Calculated properties

compound	space group	case	functional	result	measured
orthorhombic BaZnO2	Cmcm	+3% biaxial strain in the (010) plane	rSCAN	theoretical minimum direct band gap 2.657 eV	-
tetragonal In2AlBN4	I-4	+2% uniaxial strain along [110], other dimensions held	rev-vdW-DF2	theoretical minimum direct band gap 1.373 eV	-
triclinic C20H10N2	P-1	-	SCC-DFTB+LJ (tight binding)	theoretical minimum direct band gap 1.498 eV	-
tetragonal BeMg3Se4	I-42m	on the lattice of BeMg3S4	B3LYP+SOC	theoretical minimum direct band gap 4.207 eV	-
Li2BaSiS4	I-42m	on the lattice of Li2RaSiS4	TASK	theoretical minimum direct band gap 4.267 eV	-
stannite-type Cu2ZnSiTe4	-	-	revPBE0	theoretical minimum direct band gap 1.827 eV	band gap = 1.47 eV (tetragonal)
tetragonal PbTiO3	P4mm	+2.4% shear strain between [100] and [001]	PBE0-1/3	theoretical minimum direct band gap 5.246 eV	-
monoclinic C4H4O2	P2_1	-	r2SCAN0	theoretical minimum direct band gap 6.013 eV	-
monoclinic Sn3ZrSSe7	Cm	-	r2SCANh	theoretical minimum direct band gap 1.189 eV	-
orthorhombic ordered Ga0.6Al0.4As0.8Sb0.2	Imm2	-	DFT-r2SCAN	theoretical minimum direct band gap 0.982 eV	-
trigonal BaMg2P2O8	P-3	-	DD-r2SCANH	theoretical minimum direct band gap 9.063 eV	-
monoclinic ordered PbS0.5Se0.5	C2/m	-1% biaxial strain in the (001) plane	DFT-HSE06	theoretical minimum direct band gap 0.803 eV	unstrained PbS0.5Se0.5 (alloy, Fm-3m): band gap = 0.33 eV (300 K)
monoclinic ordered Mg0.75Zn0.25O	C2/m	at 1.5 GPa	DFT-HSE06	theoretical minimum direct band gap 5.701 eV	-
tetragonal Sr2OTe	P4/nmm	-	evGW0@r2SCAN	theoretical minimum direct band gap 3.493 eV; 50th-percentile optical transition energy 7.197 eV	-
rhombohedral Ca2LaTaO6	R-3	-	DFT-HSE06	theoretical minimum direct band gap 5.580 eV; Hill shear modulus 67.11 GPa; aggregate Young's modulus Y (VRH) 172.7 GPa; elastic stiffness constant C11 252.7 GPa; elastic stiffness constant C12 112.1 GPa; elastic stiffness constant C13 74.19 GPa	-
trigonal BaSr2MgSi2O8	P-3m1	on the lattice of BaCa2MgSi2O8	CAM-B3LYP	theoretical minimum direct band gap 10.46 eV	-